First-principles data

compound & space group & case & method & remark & cell volume per atom [Å³/atom] & measured \\
\hline
AgAuZrMg & No. 216 & - & r2SCAN+SOC & - & 19 & - \\
AlGaPt2Sr2 & No. 72 & - & DFT-PBEsol & - & 23 & - \\
Ho2S3 & No. 62 & - & HSE06+D3 & - & 20 & - \\
GaAl3As4 & Pm & - & PET-OMAD-S (machine-learned potential) & - & 23 & - \\
Cm2Cl5 & No. 15 & - & DFT-r2SCAN & - & 25 & - \\
ZnNaKTe2 & No. 119 & - & WC & - & 31 & - \\
VO2(R) & - & - & PET-OMat-S (machine-learned potential) & doubtful: it relaxed to a cell whose proportions differ from the given one's by over 8% & 10 & volume = 9.77 Å³/atom (diffraction) \\
CdNi6Mn & No. 123 & - & MACE-MPA-0 (machine-learned potential) & - & 12 & - \\
B2 RuV & - & +1.5% (110) biaxial strain & DFT (LDA) & - & 13 & unstrained RuV (Pm-3m): volume = 13.37 Å³/atom (diffraction) \\
C4H11NO2Te & No. 31 & - & HSE06+D3 & - & 9 & - \\
Zn3GaTi2 & No. 166 & - & PET-OMat-S (machine-learned potential) & - & 15 & - \\
InHgCl & No. 216 & - & DFT-HSE06 & - & 34 & - \\
CrNa2Br4 & No. 12 & - & r2SCAN+U+rVV10 & - & 28 & - \\
Tl2Rb3S4 & No. 15 & - & r2SCAN+rVV10 & - & 33 & - \\
Li3Hg3InSb4 & P-43m & - & r2SCAN+rVV10 & - & 26 & - \\
Ga4Y3Si2 & No. 12 & - & DFT-r2SCAN & - & 20 & - \\
Rh2NiBa & No. 166 & - & DFT-r2SCAN & - & 22 & - \\
CuSr2Sb & No. 225 & - & WC & - & 29 & - \\
HgMgTe2 & No. 12 & - & SG4 & - & 28 & - \\
LaHgGa & P63/mmc & - & PET-OMat-S (machine-learned potential) & - & 26 & - \\
InTlK2Cl8 & No. 82 & under 1 GPa pressure & DFT-r2SCAN & - & 29 & - \\
stannite-type SnCdCu2Se4 & - & - & vdW-DF2 & - & 28 & volume = 24.26 Å³/atom (diffraction) \\
perovskite InBiO3 & No. 33 & +0.75% (100) biaxial strain & DFT-PBEsol & - & 14 & unstrained InBiO3 (Pna21): volume = 13.99 Å³/atom (diffraction) \\
UCuKSe3 & No. 63 & - & r2SCAN+rVV10 & - & 26 & - \\